{"compound": "3R-silver indium oxide", "method": "r2SCAN0", "theoretical smallest valence-to-conduction band separation at the same k-point [eV]": 3.67, "experiment": "smallest direct gap = 3.0 eV (3-layer polytype, powder, diffuse reflectance)"}
{"compound": "rhombohedral TiPt2S6", "space_group": "R-3", "system": "at 1.5 GPa", "method": "rev-vdW-DF2", "conduction-band effective mass [m_0]": 1.18}
{"compound": "a-Ga40O60", "system": "Te substitutional on Ga, mean over sites", "method": "hybrid DFT (HSE06)", "remark": "this method missed its lab check; a learned potential made the glass; often inside a band", "vertical CTL (+1 → +2) vs. VBM [eV]": -0.06, "vertical CTL (+1 → +2) depth from the CBM [eV]": 3.79}
{"compound": "orthorhombic RbNbSe3", "space_group": "Cmc2_1", "method": "r2SCAN+rVV10", "electron occupation of the 4p subshell per rubidium atom": 6.0, "normalized first moment of the occupied Rb 4p projected density of states about EF [eV]": -10.97, "electron occupation of the 4d subshell per niobium atom": 3.9, "electron occupation of the 4p subshell per selenium atom": 4.5, "normalized first moment of the occupied Se 4p projected density of states about EF [eV]": -2.61}
{"compound": "orthorhombic CdBeSe2", "space_group": "Pmc2_1", "method": "DFT (r2SCAN)", "energy separation between the two highest valence bands [eV]": 0.28}
{"compound": "tetragonal LiY5S8", "space_group": "I-4", "method": "r2SCAN with spin–orbit coupling", "valence-band ΔSO [eV]": 0.12, "valence-band spin-splitting energy [meV]": 0.00, "magnitude of the conduction-band spin splitting [meV]": 0.00}
{"compound": "ZrGeAs", "space_group": "Pnma", "method": "DFT (r2SCAN)", "real part of the dielectric function at 633 nm": 15, "imaginary permittivity ε″ at 633 nm": 14}
{"compound": "orthorhombic FeNi4Ir", "space_group": "Cmmm", "method": "DFT (r2SCAN)", "volume per atom [A^3/atom]": 11.5}
{"compound": "BiSb3SeTe5", "system": "sheet", "method": "DFT (r2SCAN)", "remark": "doubtful", "ionization potential (IP) [eV]": 5.10}
{"compound": "ZrS2", "space_group": "R-3m", "system": "Ta on Zr's site, in the growth that favours it most", "method": "r2SCAN+rVV10 with HSE06 band edges", "remark": "further charges may be stable", "E_form at the VBM (q = +1) [eV]": -0.78, "E_form at the VBM (q = -1) [eV]": 2.44}
{"compound": "hexagonal WHf3Te8", "space_group": "P-6m2", "method": "optB88-vdW", "density of states N(E) averaged over approximately EF ± 0.4 eV [states/eV per atom]": 0.314}
{"compound": "tetragonal PdCu4", "space_group": "P4_2/m", "system": "+2.4% biaxial strain in the (001) plane, other dimensions held", "method": "v2-sregTM", "theoretical E_gap [eV]": 0.00}
{"compound": "monoclinic Cu3Se2Cl2", "space_group": "P2/m", "method": "DFT (r2SCAN)", "Cu 3d partial density of states at the Fermi level per eV per Cu atom": 0.44, "Se 4p partial density of states at the Fermi level per eV per Se atom": 0.43, "Cl 3p partial density of states at the Fermi level per eV per Cl atom": 0.18}
{"compound": "trigonal BaMnV2O8", "space_group": "P-3", "method": "r2SCAN+U", "Mn atomic magnetic moment μ(Mn) [μ_B]": 2.55}
{"compound": "Ba2RhPt3As4", "space_group": "P-4m2", "method": "DFT (r2SCAN)", "bare Drude plasma energy [eV]": 4.16, "lowest bare plasma energy over all polarisations [eV]": 1.71, "energy of the lowest plasmon mode [eV]": 12.96, "−ε1/ε2 at 633 nm": 0.33, "solar absorptivity of the opaque material [%]": 47, "visible light transmission (VLT) through a 10 nm film [%]": 43}
{"compound": "tetragonal CsAcMo2O7", "space_group": "P4/mmm", "method": "r2SCAN+U", "theoretical E_gap [eV]": 1.51}
{"compound": "MgTiZn2", "space_group": "P4/mmm", "method": "DFT (r2SCAN)", "nearest-neighbour bond length d(Mg–Zn) [Å]": 2.75, "nearest-neighbour bond length d(Ti–Zn) [Å]": 2.75}
{"compound": "YFeNiP2", "space_group": "I-4m2", "method": "DFT (r2SCAN)", "electron occupation of the 3p subshell per phosphorus atom": 3.7, "normalized first moment of the occupied P 3p projected density of states about EF [eV]": -5.23}
{"compound": "Cs2Na3LiBiAs", "space_group": "Pm", "method": "hybrid DFT (HSE06)", "volume per atom [A^3/atom]": 35.9}
{"compound": "TiRhCu", "space_group": "Pnma", "method": "DFT (r2SCAN)", "electric field gradient Vzz at Cu [×10²¹ V/m²]": 1.72, "ηQ(Cu)": 0.52, "modulus of the copper nuclear quadrupole coupling e²Qq/h [MHz]": 9.15, "highest zero-field quadrupole resonance frequency of the Cu nuclei [MHz]": 4.78}
{"compound": "tetragonal MoNi2Cu", "space_group": "P4/mmm", "system": "on the lattice of MoPt2Cu", "method": "DFT (r2SCAN)", "remark": "doubtful", "average Fermi velocity [10⁵ m/s]": 3.379}
{"compound": "β-bismuth tetratitanate(40-3)", "system": "outermost layer O, subsurface O and O, from the bulk band edges", "method": "hybrid DFT (HSE06)", "surface ionization potential (IP) [eV]": 8.01}
{"compound": "LiLa(CO3)2", "space_group": "C2/c", "method": "DFT (r2SCAN)", "elastic constant C44 [GPa]": 41.2, "elastic constant C55 [GPa]": 44.5, "elastic constant C66 [GPa]": 46.5, "elastic constant C15 [GPa]": 21.3, "elastic constant C25 [GPa]": 7.6, "elastic constant C35 [GPa]": 21.9}
{"compound": "film of Sr(10-11) [P6_3/mmc] on Cu3Sn(001) [Pmmn]", "method": "r2SCAN+rVV10", "work of separation [J/m²]": 1.87, "shortest interatomic distance across the interface [Å]": 3.03, "CPD [eV]": -2.05}
{"compound": "monoclinic AlMoO3", "space_group": "P2_1/m", "method": "r2SCAN+U", "F_vib including zero-point energy at 50 K [meV per atom]": 79, "F_vib including zero-point energy at 100 K [meV per atom]": 78, "F_vib including zero-point energy at 200 K [meV per atom]": 72, "F_vib including zero-point energy at 298 K [meV per atom]": 60, "F_vib including zero-point energy at 600 K [meV per atom]": -11, "F_vib including zero-point energy at 1000 K [meV per atom]": -158}
{"compound": "Mg2ZnN2", "space_group": "I4/mmm", "system": "electrons", "method": "HSE06 with spin–orbit coupling", "absolute Seebeck coefficient S(T = 900 K) at doping level N = 1e+18 cm⁻³ [μV/K]": -650, "absolute Seebeck coefficient S(T = 900 K) at doping level N = 1e+19 cm⁻³ [μV/K]": -460, "absolute Seebeck coefficient S(T = 900 K) at doping level N = 1e+20 cm⁻³ [μV/K]": -266, "absolute Seebeck coefficient S(T = 900 K) at doping level N = 1e+21 cm⁻³ [μV/K]": -106}
{"compound": "monoclinic Sn3AsSe6", "space_group": "P2_1/m", "method": "r2SCAN+rVV10", "elastic constant C11 [GPa]": 37.5, "elastic constant C12 [GPa]": 25.4, "elastic constant C13 [GPa]": 25.8, "elastic constant C22 [GPa]": 77.2, "elastic constant C23 [GPa]": 24.2, "elastic constant C33 [GPa]": 37.7}
{"compound": "trigonal Ba3Hf2SnO9", "space_group": "P-3m1", "method": "DFT (r2SCAN)", "heat of formation [eV/atom]": -3.27}
{"compound": "rhombohedral AgNb3VS8", "space_group": "R3m", "method": "r2SCAN with spin–orbit coupling", "orbital moment μL of V for spins parallel to the c axis [μ_B]": -0.011, "orbital contribution to the V magnetic moment with spins oriented along the a axis [μ_B]": -0.008}
{"compound": "BaSrScFeO6", "space_group": "F-43m", "system": "on the lattice of BaSrScTiO6", "method": "BLYP", "total magnetic moment per atom [μ_B/atom]": 0.30}
{"compound": "orthorhombic ZrCu6Al6", "space_group": "Immm", "method": "DFT (r2SCAN)", "average Bader charge of Zr [e]": 1.30, "average Bader charge of Cu [e]": -1.16, "average Bader charge of Al [e]": 0.94}
{"compound": "monoclinic C15H18Cl2S2", "space_group": "C2/c", "method": "r2SCAN with spin–orbit coupling", "valence-band spin-splitting energy [meV]": 0.00, "k-linear spin-splitting coefficient of the valence band [eV Å]": 0.00, "magnitude of the conduction-band spin splitting [meV]": 0.00, "conduction-band spin-splitting coefficient α [eV Å]": 0.00}